Calculated properties

When orthorhombic Au1 Sr1 Te3 Y1 (Cmcm) is calculated with r2SCAN+rVV10, the total magnetic moment per atom is 0.00 μB/atom.

When hexagonal Ca1 Cu1 Sb1 (P-62m) is calculated with r2SCAN, the total magnetic moment per atom is 0.00 μB/atom.

When BaPb3 (Pm-3m) is calculated with PBE, the ρ is 9.25 g cm⁻³, the formation energy ΔE_cp relative to the most competing phases is 10 meV per atom, the E_coh per atom is 3.05 eV/atom and the density of states at the Fermi level is 0.26 per eV per atom. As measured, BaPb3 (Mg3In type, R-3m) has a density of 9.62 g/cm³ (single crystal, X-ray density, single-crystal X-ray diffraction).

We ran GW (G0W0@r2SCAN) on hexagonal Cl1 Ir1 Te1 (P6_3mc) (start: r²SCAN) and found that its calculated electronic band gap is 2.17 eV.

We ran PBEsol on trigonal Al1 Ga1 In1 P3 (P3m1) (keeping the InGaAlAs3 lattice) and found that its calculated smallest direct gap is 0.586 eV.

When tetragonal As2 Mn2 Na1 (I4/mmm) is calculated with r2SCAN, the lowest optical phonon frequency is 100 1/cm, the ω_max(Γ) without LO-TO splitting is 248 1/cm and the vibrational frequency of sodium moving in phase with its own copies is 107 1/cm.

We ran r2SCAN on trigonal Be1 Co1 Ni1 Si2 (P3m1) and found that its calculated electronic band gap is 0.00 eV.

When TaNb5Te4 (Cmmm) is calculated with r2SCAN+rVV10, the ρ is 8.52 g cm⁻³, the formation energy ΔE_cp relative to the most competing phases is 13 meV per atom, the E_coh per atom is 5.63 eV/atom and the density of states at the Fermi level is 0.50 per eV per atom.

We ran r2SCAN+U on Ni19O21 (Immm) (remark: the magnetic order is undecided) and found that its highest magnetic moment on any atom is 1.76 μB, its magnetic polarization J is 0.00 T, its magnitude of the spin polarisation of the Fermi-level density of states is 72 % and its ferromagnetic stabilization energy relative to the lowest competing magnetic order is -52 meV per magnetic atom.

When monoclinic Cr1 Fe1 Si2 (P2_1) (double counting: fixed, kelvin: 600) is calculated with PBEsol+DMFT at 600 K with a fixed double counting, paramagnetic, the band gap of the paramagnetic state from DMFT is 0.0 eV, the DMFT quasiparticle mass enhancement m*/m_b is 1.6, the electronic specific heat coefficient γ per formula unit from dynamical mean-field theory is 17.3 mJ/(mol K²), the local magnetic moment at long times in dynamical mean-field theory is 0.7 μB and the equal-time local moment from DMFT is 2.03 μB.

When orthorhombic Mo1 N2 Nb1 (Imm2) is calculated with PBEsol, the electron-phonon resistivity at 300 K is 18.8 μΩ cm.

We ran HSE06@PBE on cubic magnesium monoxide (MgO) (Fm-3m) (external pressure of 6 GPa) and found that its calculated smallest direct gap is 6.851 eV. Experiment gives MgO (Fm-3m) at ambient pressure a band gap of 7.8 eV.